We ran r2SCAN+rVV10 on CeK2Sb2S6 [C2/m, no. 12] and found that its principal EFG component Vzz at the K site is -1.64 ×10²¹ V/m², its EFG asymmetry (K) is 0.28, its abs(CQ) for K is 2.39 MHz, its highest ν_NQR(K) is 1.21 MHz, its principal EFG component Vzz at the Sb site is 2.40 ×10²¹ V/m² and its EFG asymmetry (Sb) is 0.70.

When Sc2IrAl3 [P63/mmc] is calculated with DFT-r2SCAN, the abs(CQ) for Al is 5.72 MHz and the highest ν_NQR(Al) is 1.68 MHz.

We ran DFT-r2SCAN on Cu4GaP10 [R3m] and found that its average volume per atom is 16.9 Å³ per atom.

We ran DFT-r2SCAN on Sc2Pt9Ga [P4/mmm] and found that its distance between the nearest platinum and gallium atoms is 2.76 Å, its minimum Pt–Pt interatomic distance is 2.76 Å and its distance between the nearest scandium and platinum atoms is 2.80 Å.

We ran r2SCAN+rVV10 on AlTeI [Pnma, no. 62] and found that its formation energy is -0.63 eV/atom.

We ran r2SCAN+rVV10 on SnNa2GeCl6 [R3, no. 146] and found that its principal EFG component Vzz at the Sn site is -13.5 ×10²¹ V/m², its EFG asymmetry (Sn) is 0.00, its principal EFG component Vzz at the Ge site is -7.53 ×10²¹ V/m², its EFG asymmetry (Ge) is 0.00, its abs(CQ) for Ge is 35.7 MHz and its highest ν_NQR(Ge) is 5.95 MHz.

When the strontium nickel fluoride SrNi2F6 [P-31m, no. 162] is calculated with r2SCAN+U, the upper limit of the phonon spectrum is 497 cm-1, the highest long-wavelength LO phonon frequency ωLO is 497 cm-1, the average phonon frequency is 260 cm-1, the Debye temperature from the mean lattice vibrational frequency is 499 K, the largest phonon DOS gap is 12 cm-1 and the zero-point energy correction is 48.4 meV atom⁻¹.

When TiNbCu4 intermetallic [Immm, no. 71] is calculated with DFT-r2SCAN, the plasma frequency is 4.5 eV, the root-mean-square Fermi velocity is 0.50 ×10⁶ m/s, the logarithmic moment ωln of the Eliashberg function is 20 meV, the coupling-weighted RMS phonon energy is 22 meV, the EPC constant λ × second moment of the phonon energy ⟨ω²⟩ is 160 meV² and the phonon energy at which the cumulative electron-phonon coupling λ(ω) reaches half its total is 20 meV.

We ran DFT-r2SCAN on the (40-1) facet of scandium indium telluride ScInTe3 [C2/m, no. 12] and found that its surface formation energy is 0.22 J/m^2.

We ran r2SCAN with HSE06 band edges on Zn on the Ta site in B-ditantalum pentoxide [C2/c, no. 15] (remark: further charges may be stable) and found that its charge-state transition level (2+/1+) referenced to the VBM is 1.29 eV, its charge-state transition level (2+/1+) under the CBM is 3.40 eV, its charge-state transition level (1+/3-) referenced to the VBM is 1.49 eV and its charge-state transition level (1+/3-) under the CBM is 3.21 eV.

When carbon dioxide [R-3m, no. 166] is calculated with the Bethe-Salpeter equation for an X-ray absorption spectrum (on r2SCAN's bands), the BSE-calculated cross-section σ at the first peak of the carbon K-edge NEXAFS spectrum is 17.6 Mb.

When a Ni interstitial defect in melt-quenched amorphous In40O60 (mean over sites) is calculated with DFT-r2SCAN (remark: the same calculation in HSE06 failed its lab check; a learned potential made the glass; only 2 of 6 sites gave a value), the charge-state transition level (2+/1+) referenced to the VBM is 1.59 eV.

When ThRu4Sb12 [Im-3] is calculated with DFT-r2SCAN, the occupation n_6d per Th atom is 2.5, the centre of gravity of the occupied Th 6d states with respect to the top of the valence band is -3.39 eV, the occupation n_5f per Th atom is 0.7, the centre of gravity of the occupied Th 5f states with respect to the top of the valence band is -1.45 eV, the occupation n_4d per Ru atom is 7.6 and the centre of gravity of the occupied Ru 4d states with respect to the top of the valence band is -2.35 eV.

We ran DFT-r2SCAN on CuAg2SbO4 [P1, no. 1] and found that its total magnetic moment per atom is 0.00 μB per atom.

We ran TM on a neutral C monovacancy (next to 3 Cr and 3 Ta) in tantalum chromium aluminum carbide TaCr3Al2C2 [P3m1, no. 156] (32-atom cell, from the pure elements) (remark: doubtful: it includes the strain energy of another functional's geometry) and found that its defect formation enthalpy ΔHf is 1.40 eV.

When Sc4Ni2Ru intermetallic [R-3m, no. 166] is calculated with DFT-r2SCAN, the interband contribution to ε2 at 0.5 eV is 38, the interband contribution to ε2 at 0.75 eV is 46, the interband contribution to ε2 at 1 eV is 39, the interband contribution to ε2 at 1.25 eV is 29, the interband contribution to ε2 at 1.5 eV is 21 and the interband contribution to ε2 at 2 eV is 9.3.

We ran DFT-r2SCAN on Ba2Ag4In3Sn intermetallic [P-4m2, no. 115] and found that its mass per unit volume is 7.19 g/cc.

We ran DFT-r2SCAN on YTaIr2Sb2 [Pmn21] and found that its mh* (∥ a) is 0.33 mₑ and its mh* along c is 0.73 mₑ.

We ran DFT-HSE06 on Ga on the Sn site (site 1 of 2) in Sn2GeSi11 [Cm, no. 8] (1 in 6) (remark: doubtful: it includes the strain energy of another functional's geometry) and found that its substitution energy E_sub is -0.15 eV.

When niobium oxide trifluoride [P2_12_12_1, no. 19] is calculated with DFT-r2SCAN, the b-axis electron effective mass is 0.66 mₑ, the electron effective mass along c is 4.5 mₑ and the me* along a is 13 mₑ.

When TiNb3Ir4 intermetallic [P4/mmm, no. 123] is calculated with DFT-r2SCAN, the shear modulus G is 106 GPa, the elastic modulus is 282 GPa, the ν is 0.32, the mass per unit volume is 14.6 g/cc, the K is 267 GPa and the universal elastic anisotropy (AU) is 0.53.

When IrAl3 intermetallic [P6_3/mmc, no. 194] is calculated with DFT-r2SCAN, the electron-phonon resistivity at 300 K is 26.0 μΩ cm.

When indium orthovanadate-III is calculated with DFT-HSE06, the formation energy is -2.13 eV/atom.

When the cesium molybdenum fluoride Cs4MoF7 [C2/m, no. 12] is calculated with r2SCAN+U, the b-axis electron effective mass is 0.36 mₑ.

We ran r2SCAN+rVV10 on the (100) surface of AgCdSb [F-43m] and found that its WF is 4.67 eV.

When TaHf2S5Te [P3m1, no. 156] (+1.6% biaxial strain in the (0001) plane) is calculated with DFT-r2SCAN, the N(E) within ~0.2 eV of EF is 0.359 states/eV per atom.

We ran DFT-r2SCAN on rokühnite (H4FeO2Cl2) (+1.5% uniaxial strain along [001]) and found that its average volume per atom is 12.4 Å³ per atom. When unstrained H4FeO2Cl2 (C2/m) is measured, the volume is 12.57 Å³/atom (diffraction).

When fassinaite (Pb2CO6S2) is calculated with DFT-r2SCAN, the electron effective mass m* is 0.82 mₑ.

We ran DFT-r2SCAN on monoclinic lanthanum(III) phosphate and found that its incompressibility is 116 GPa. Experimentally, it has a bulk modulus of 117 GPa (polycrystal).

We ran r2SCAN+rVV10 on the (010) facet of strontium bismuth oxide Sr3Bi2O [Pbam, no. 55] and found that its surface formation energy is 0.61 J/m^2.

We ran DFT-r2SCAN on PtSnSb [P21/c] and found that its C_abs/V of a small sphere in water (400–700 nm) is 9.6 μm²/μm³ and its C_abs/V of a small sphere in water (700–1350 nm) is 6.3 μm²/μm³.

We ran DFT-r2SCAN on Ba6RhPdAu intermetallic [P-31c, no. 163] and found that its occupation n_5p per Ba atom is 6.0, its normalized first moment of the occupied Ba 5p projected density of states about EF is -14.17 eV, its occupation n_4d per Rh atom is 9.1, its normalized first moment of the occupied Rh 4d projected density of states about EF is -1.73 eV, its occupation n_4d per Pd atom is 9.7 and its normalized first moment of the occupied Pd 4d projected density of states about EF is -2.82 eV.